Computed values

LaxBi1−xVO4 (x = 0.125) [#141], random-alloy phase by r2SCAN → V/N 14.4 Å3/atom
BiS2 [#12] by rev-vdW-DF2 → V/N 23.9 Å3/atom
ordered K2CuSb0.5As0.5 [#38] by r2SCAN+rVV10 → V/N 29.5 Å3/atom
CuIrSr2 [#160] by PBEsol → V/N 29.9 Å3/atom
cubic spinel CoFe2O4 by r2SCAN → V/N 10.5 Å3/atom
Ge4Ni3PtRh4 [#215], at 9 GPa by PBEsol → V/N 14.0 Å3/atom
Ac6O12Pu [#148] by r2SCAN+U → V/N 18.2 Å3/atom
AsCsK2 [#225] by r2SCAN+rVV10 → V/N 34.2 Å3/atom
O11Pb2Se2V2 [#2] by PBE0 → V/N 14.4 Å3/atom [measured: volume = 14.04 Å³/atom (293 K, diffraction)]
InRh2Sn [#139] by r2SCAN → V/N 16.7 Å3/atom
3R-AlCuO2 by PET-OMat-S (machine-learned potential) → V/N 10.2 Å3/atom [measured: volume = 10.04 Å³/atom (diffraction)]
ordered Cd0.5Hg0.5Te [#31], at 1 GPa by r2SCAN+SOC → V/N 34.4 Å3/atom
CsCuSb2Cl8 [P-1] by r2SCAN+rVV10 → V/N 29.6 Å3/atom
LaY2Pd2Al7 [R-3m] by r2SCAN → V/N 19.4 Å3/atom
BiO4Sc [#65], at 4 GPa by HSE06 → V/N 12.4 Å3/atom
Ag4Cl5Na [#139], +0.75% uniaxial strain along [001] by HSE06 → V/N 22.1 Å3/atom
B2Ru5 [#194] by r2SCAN → V/N 11.7 Å3/atom
ReTa [#221] by r2SCAN+rVV10 → V/N 16.1 Å3/atom
NbxW1−xB (x = 0.733) [#63], random-alloy phase by r2SCAN → V/N 11.1 Å3/atom
RuSnTi [#62] by r2SCAN → V/N 16.7 Å3/atom
Mo2TaW [#123] by LDA → V/N 15.6 Å3/atom
chalcopyrite As2SiZn [#122] by SevenNet-0 (machine-learned potential) → V/N 22.5 Å3/atom
Cu2Se2SiTe2Zn [#5] by r2SCAN → V/N 23.8 Å3/atom
BPd6Zn2 [#148] by r2SCAN → V/N 14.0 Å3/atom